Computed values

| formula | space group | case | method | remark | result | measured |
|---|---|---|---|---|---|---|
| Ag$_{2}$HgSiSe$_{4}$ | No. 121 | sheared by +6.75% between the [110] and [001] axes | r2SCAN | - | strain energy 6.310 meV per atom; shear stress σ$_{s}$ 1.171 GPa | - |
| Y$_{3}$Sc$_{3}$ReTe$_{2}$ | No. 189 | - | r2SCAN | - | mean net atomic charge of Y from Bader analysis 1.39 e; mean net atomic charge of Sc from Bader analysis 1.22 e; mean net atomic charge of Re from Bader analysis -4.18 e; mean net atomic charge of Te from Bader analysis -1.84 e | - |
| PbCd(BO3)2 | R-3 | - | r2SCAN | - | magnitude of e²qQ/h at the B site 2.64 MHz; highest NQR transition frequency for B 1.32 MHz; principal component of the electric field gradient at the oxygen site -8.81 ×10²¹ V/m²; asymmetry parameter of the electric field gradient at O 0.64; magnitude of e²qQ/h at the O site 5.45 MHz; highest NQR transition frequency for O 1.53 MHz | - |
| Zr$_{4}$C$_{2}$BiS | No. 187 | - | r2SCAN | - | principal component of the electric field gradient at the sulfur site 2.06 ×10²¹ V/m²; asymmetry parameter of the electric field gradient at S 0.00; magnitude of e²qQ/h at the S site 3.46 MHz; highest NQR transition frequency for S 1.73 MHz | - |
| Zn$_{3}$TeS$_{2}$ | No. 9 | F substitutional on S (F$_\text{S}$), 4a site (0.4, 0.26, 0.64), most favorable growth conditions for the defect | r2SCAN with HSE06 band edges | further charges may be stable | defect formation energy E^f for a mid-gap Fermi level 1.10 eV | - |
| 3R-MoTe$_{2}$ | - | - | r2SCAN+rVV10 | without LO-TO splitting | highest optical phonon frequency at Γ 289 cm-1 | MoTe2 (P63/mmc): highest zone-centre phonon 290 cm⁻¹ (micro-Raman) |
| Pt$_{2}$Ga$_{3}$ | No. 164 | - | r2SCAN | - | bulk modulus B 152 GPa | - |
| Ca$_{2}$ScPt$_{3}$Ge$_{4}$ | No. 115 | - | r2SCAN | - | C$_{11}$ 129 GPa; C$_{12}$ 77.3 GPa; C$_{13}$ 96.8 GPa; C$_{33}$ 153 GPa; C$_{44}$ 37.1 GPa; C$_{66}$ 30.1 GPa | - |
| La2MgPtO6 | P21/c | (010) surface, ending in 2 O over La | r2SCAN | - | empty surface state depth below E$_{C}$ 1.72 eV; mean in-plane tensile surface stress 0.5 N/m | - |
| CaOsPtSi2 | I-4m2 | - | TM | - | formation energy -0.77 eV/atom | - |
| Fm-3m LiCl(100) on Pnma SrSnO3(101), fit 2 | - | - | r2SCAN+rVV10 with HSE06 band edges | - | E$_{v}$(LiCl) - E$_{v}$(SrSnO$_{3}$) -0.902 eV; E$_{c}$(LiCl) - E$_{c}$(SrSnO$_{3}$) 3.42 eV | - |
| Pb$_{3}$Sn$_{2}$SeTe$_{4}$ | No. 139 | (100) slab, 4.5-Å-thick slab | PBEsol | - | surface energy σ 0.25 J m⁻² | - |
| silicon-carbon-oxygen glass (68 at.% Si, 22 at.% C and 10 at.% O, density 2.239 g/cm³) | - | - | r2SCAN+rVV10 | a learned potential made the glass | constant-volume specific heat (harmonic approximation, 100 K) 0.259 J g⁻¹ K⁻¹; constant-volume specific heat (harmonic approximation, 150 K) 0.435 J g⁻¹ K⁻¹; constant-volume specific heat (harmonic approximation, 200 K) 0.574 J g⁻¹ K⁻¹; constant-volume specific heat (harmonic approximation, 250 K) 0.679 J g⁻¹ K⁻¹; constant-volume specific heat (harmonic approximation, 300 K) 0.758 J g⁻¹ K⁻¹; constant-volume specific heat (harmonic approximation, 400 K) 0.863 J g⁻¹ K⁻¹ | - |
| Ba$_{2}$AlNbO$_{6}$ | No. 225 | antisite Al on the Nb sublattice (Al$_\text{Nb}$) | r2SCAN with HSE06 band edges | - | free-to-bound emission linewidth at 300 K (electron capture in charge state -1) 0.60 eV | - |
| Pm-3m PrHg(100) on P-43m Cu3TaTe4(100) | - | - | r2SCAN+rVV10 | - | closest atomic contact across the interface 2.86 angstrom; dipole-induced potential shift at the interface -0.78 eV | - |
| CsMoBr6 (cesium molybdenum bromide) | C2/c, no. 15 | - | r2SCAN+U+rVV10 | - | C$_{46}$ 1.0 GPa | - |
| Mg$_{2}$P$_{2}$Se$_{6}$ | No. 148 | I substitutional on Se (I$_\text{Se}$), optimal growth conditions for forming the defect | r2SCAN+rVV10 with HSE06 band edges | - | ΔE$_{f}$(q = +1) with the Fermi energy at the VBM 0.45 eV; ΔE$_{f}$(q = 0) with the Fermi energy at the VBM 2.00 eV; ΔE$_{f}$(q = -1) with the Fermi energy at the VBM 3.98 eV | - |
| BaOsO$_{4}$Br | No. 12 | - | r2SCAN+rVV10 | - | barium 5p occupation number per atom 5.9; barycentre of the filled part of the Ba 5p band referenced to the valence band edge E$_{v}$ -12.16 eV; osmium 5d occupation number per atom 4.8; barycentre of the filled part of the Os 5d band referenced to the valence band edge E$_{v}$ -7.13 eV; oxygen 2p occupation number per atom 4.7; barycentre of the filled part of the O 2p band referenced to the valence band edge E$_{v}$ -4.70 eV | - |
| W$_{9}$C | No. 31 | - | r2SCAN | - | mass per unit volume 18.56 g/cm3; energy relative to competing phases 66 meV per atom; cohesive energy of the solid 7.90 eV/atom; DOS at E$_{F}$ 0.41 per eV per atom | - |
| Ti$_{7}$Ni$_{6}$ | No. 166 | - | r2SCAN | - | bulk modulus B 164 GPa | - |
| ScZr$_{2}$Rh | No. 71 | - | r2SCAN | - | real relative permittivity (n² − k²) at 633 nm -3.3; ε$_{2}$ at 633 nm 24 | - |
| YRhZn3 | P21/m | - | r2SCAN | - | bulk modulus B 96 GPa | - |
| Ta4AuIn3 | P4/mmm | - | SevenNet-l3i5 (machine-learned potential) | - | G$_{Hill}$ 24.62 GPa; E$_{Hill}$ 70.20 GPa; elastic stiffness constant C$_{11}$ 183.8 GPa; elastic stiffness constant C$_{12}$ 137.6 GPa; elastic stiffness constant C$_{13}$ 140.5 GPa; elastic stiffness constant C$_{33}$ 226.8 GPa | - |
| HfGeO$_{4}$(001) (I4$_{1}$/a)/Xe(100) (Fm$\bar{3}$m) heterojunction | - | - | r2SCAN+rVV10 with HSE06 band edges | - | E$_{v}$(HfGeO$_{4}$) - E$_{v}$(Xe) -0.843 eV; E$_{c}$(HfGeO$_{4}$) - E$_{c}$(Xe) -1.57 eV | - |